Simulation summary

r²SCAN run on V4ReGaC4 (P-6m2) finished: E_form = -0.48 eV atom⁻¹
r2SCAN+U run on LaMn2AsF4 (P3m1) finished: largest local moment = 4.04 Bohr magnetons, volume magnetization μ0M = 0.00 T, lowest energy among non-FM spin configurations, referenced to FM = -33 meV per magnetic atom
r²SCAN run on CsCuTe (Pnma) finished: ρ = 4.23 g/cm3, cohesive energy (E_coh) = 2.99 eV atom⁻¹
r²SCAN run on Hf5Al3 (P63/mcm) finished: ρ = 10.04 g/cm3, energy relative to competing phases = 49 meV per atom, cohesive energy (E_coh) = 5.66 eV atom⁻¹, N(EF) = 0.80 per eV per atom
HSE06 run on KB2PO6 (P1) finished: theoretical smallest valence-to-conduction band separation at the same k-point = 8.56 eV
r²SCAN run on SrCo2BeSi (P4/nmm) finished: ρ = 5.00 g/cm3, cohesive energy (E_coh) = 3.98 eV atom⁻¹, N(EF) = 0.375 per eV per atom
r²SCAN run on MnOs3 (Pmma) finished: theoretical band gap = 0.00 eV
r2SCAN+rVV10 run on K2PdP2 (P21/m), spin polarisation off finished: ρ = 3.24 g/cm3, cohesive energy (E_coh) = 3.12 eV atom⁻¹ [expt.: K2PdP2 (K2PdAs2 type, Cmcm): density = 3.142 g/cm³ (X-ray)]
r2SCAN+U run on Sr3Ca2Fe3O12 (R3) finished: ρ = 4.81 g/cm3, energy relative to competing phases = 80 meV per atom, N(EF) = 0.25 per eV per atom
r²SCAN run on Gd6Hg2N (P4/mmm) finished: ρ = 9.86 g/cm3, cohesive energy (E_coh) = 3.93 eV atom⁻¹, N(EF) = 0.95 per eV per atom
PBE+D3(BJ) run on WSSe (R3m), isolated sheet, layer count 1 finished: energy of cleavage = 0.59 J m-2
r2SCAN+D4 run on ZnAs2 (Pna21) finished: ρ = 5.17 g/cm3, energy relative to competing phases = 6 meV per atom [expt.: ZnAs2 (monoclinic, P21/c): density = 4.94 g/cm³]
GGA-PBEsol run on Ba2CuO2Br (R-3m) finished: E_form = -2.14 eV atom⁻¹
r²SCAN run on LaRuC2 (Amm2) finished: ρ = 7.20 g/cm3, cohesive energy (E_coh) = 6.61 eV atom⁻¹, N(EF) = 0.36 per eV per atom
GGA-PBEsol run on rutile MgF2 (P42/mnm) finished: volume per atom = 11.0 Å³/atom [expt.: volume = 10.73 Å³/atom (diffraction)]
r²SCAN run on double perovskite Ba2ZnWO6, neutral missing Zn atom (VZn), 40-atom supercell finished: net magnetic moment of the simulation cell (spin only) = 2.001 Bohr magnetons, maximum spin magnetic moment on a single atom = 0.168 Bohr magnetons